DFT-r2SCAN gives AgGaOS (P21/c) (remark: has imaginary modes; without LO-TO splitting) a top optical phonon of 787 cm-1.
DFT-PBEsol predicts that ZrPtNiCu (Pmmm) (remark: without LO-TO splitting) has a top optical phonon of 227 cm-1.
DFT-PBEsol gives ordered IrGa0.5Al0.5 (P4/mmm, No. 123) (remark: without LO-TO splitting) a top optical phonon of 370 cm-1.
PET-OMat-S (machine-learned potential) gives V3N (P6322, No. 182) (on the lattice of Fe3N) (remark: without LO-TO splitting) a top optical phonon of 789 cm-1.
r2SCAN+rVV10 gives Sr6Si2NF (Fm-3m) (remark: has imaginary modes; without LO-TO splitting) a top optical phonon of 420 cm-1.
DFT-PBEsol gives MgHg6Te7 (R3m, No. 160) (-1.6% uniaxial strain along [0001]) (remark: without LO-TO splitting) a top optical phonon of 256 cm-1.
DFT-PBEsol gives Al6N5P (P31m) (-2.4% biaxial strain in the (0001) plane) (remark: without LO-TO splitting) a top optical phonon of 754 cm-1.
PET-OMat-S (machine-learned potential) gives Sm3CoSn (Pm-3m, No. 221) (on the lattice of La3CoSn) (remark: without LO-TO splitting) a top optical phonon of 142 cm-1.
DFT-r2SCAN predicts that Sr2AlRuO6 (Fm-3m) (remark: without LO-TO splitting) has a top optical phonon of 821 cm-1.
rVV10 predicts that ordered TaSnS3.5Se0.5 (P3m1, No. 156) (+0.75% uniaxial strain along [11-20]) (remark: without LO-TO splitting) has a top optical phonon of 353 cm-1.
DFT-PBEsol gives CoCu3 (P4/nmm) (remark: without LO-TO splitting) a top optical phonon of 279 cm-1.
When CaF2 (Fm-3m) is measured, the highest zone-centre phonon is 323 cm⁻¹ (fluorite, single crystal, 300 K, Raman spectroscopy). revTPSS gives CaF2 (Fm-3m) (remark: without LO-TO splitting) a top optical phonon of 314 cm-1.